Computed values

When AlNbRhRu in P4mm, tetragonal is calculated with PET-OMat-S (machine-learned potential), the arithmetic mean of the Voigt and Reuss shear moduli is 72.33 GPa, the E_VRH is 194.2 GPa, the C11 is 276.3 GPa, the C12 is 152.4 GPa, the C13 is 180.8 GPa and the C33 is 271.3 GPa.
We ran PET-OMAD-S (machine-learned potential) on CuAu-ordered In0.5Ga0.5Sb and found that its arithmetic mean of the Voigt and Reuss shear moduli is 22.58 GPa, its E_VRH is 57.50 GPa, its ω_max(Γ) of the simulation cell is 198.8 cm⁻¹, its energy of mixing ΔE_mix (reference states: GaSb and InSb, both in space group F-43m) is 14.14 meV per atom, its ν_VRH is 0.273 and its longitudinal wave speed cL in a polycrystal is 3.583 km/s.
When AsAuCa in F-43m, cubic is calculated with PET-OMAD-S (machine-learned potential), the arithmetic mean of the Voigt and Reuss shear moduli is 15.77 GPa, the E_VRH is 43.88 GPa, the C11 is 88.28 GPa, the C12 is 57.20 GPa, the C44 is 15.92 GPa and the ν_VRH is 0.392.
When w-aluminium nitride (at a pressure of 20 GPa) is calculated with PBEsol, the arithmetic mean of the Voigt and Reuss shear moduli is 117.8 GPa, the E_VRH is 309.4 GPa, the C11 is 456.2 GPa, the C12 is 219.7 GPa and the C13 is 186.5 GPa. In the lab, AlN (P63mc) at ambient pressure shows a shear modulus of 137 GPa (ceramic, 298 K), a Young's modulus of 350 GPa (typical value), a C11 of 410.5 GPa (single crystal, 300 K) and a C13 of 99 GPa. In the lab, AlN (wurtzite, P63mc) at ambient pressure shows a C12 of 140 GPa (300 K).
When HfNbN2 in Ama2 is calculated with PET-MAD-S 1.6 (machine-learned potential), the arithmetic mean of the Voigt and Reuss shear moduli is 184.1 GPa, the E_VRH is 436.2 GPa, the ω_max(Γ) of the simulation cell is 674.1 cm⁻¹, the ΔE relative to the P-6m2 configuration is 2.218 meV per atom, the ν_VRH is 0.185 and the longitudinal wave speed cL in a polycrystal is 6.515 km/s.
We ran SevenNet-l3i5+D3(BJ) (machine-learned potential) on MgO2Sr in P4/mmm, tetragonal and found that its arithmetic mean of the Voigt and Reuss shear moduli is 67.05 GPa, its E_VRH is 167.3 GPa, its ν_VRH is 0.247, its longitudinal wave speed cL in a polycrystal is 6.810 km/s, its transverse wave speed cT in a polycrystalline solid is 3.946 km/s and its Debye temperature derived from elastic moduli is 542.6 K.
We ran PBEsol on AlB2N2P in P3m1, trigonal and found that its arithmetic mean of the Voigt and Reuss shear moduli is 103.3 GPa, its E_VRH is 264.8 GPa, its C11 is 328.4 GPa, its C12 is 144.6 GPa, its C13 is 91.29 GPa and its C33 is 525.5 GPa.
When Ge2NiPtZr2 in P-4m2, tetragonal (superlattice period 1 + 1) is calculated with PET-OMat-S (machine-learned potential), the arithmetic mean of the Voigt and Reuss shear moduli is 69.14 GPa and the E_VRH is 178.1 GPa.
We ran PBEsol on AlBaGeH in P3m1, trigonal (at a pressure of 2 GPa) and found that its arithmetic mean of the Voigt and Reuss shear moduli is 43.69 GPa, its E_VRH is 105.1 GPa, its C11 is 144.9 GPa, its C12 is 35.95 GPa and its C13 is 33.58 GPa.
We ran PBEsol on Cl6NiRb2Zn in P-3m1, trigonal and found that its arithmetic mean of the Voigt and Reuss shear moduli is 5.75 GPa, its E_VRH is 15.67 GPa, its ω_max(Γ) of the simulation cell is 276.6 cm⁻¹, its largest single-site spin moment (m_max) is 1.416 Bohr magnetons, its energy of mixing ΔE_mix (reference states: RbNiCl3 and RbZnCl3, both in space group P63/mmc) is 1.396 meV per atom and its ν_VRH is 0.362.
We ran Stillinger-Weber (force field) on Hg2S3Zn in P3m1, trigonal and found that its arithmetic mean of the Voigt and Reuss shear moduli is 27.36 GPa, its E_VRH is 73.85 GPa, its C11 is 123.1 GPa, its C12 is 62.09 GPa, its C13 is 60.02 GPa and its C33 is 126.0 GPa.
When AlCuPt in P3m1, trigonal is calculated with EAM (force field) (remark: doubtful: it relaxed to a cell whose proportions differ from the given one's by over 8%), the arithmetic mean of the Voigt and Reuss shear moduli is 45.95 GPa, the E_VRH is 124.9 GPa, the C11 is 236.1 GPa, the C12 is 129.9 GPa, the C13 is 96.80 GPa and the C33 is 214.8 GPa.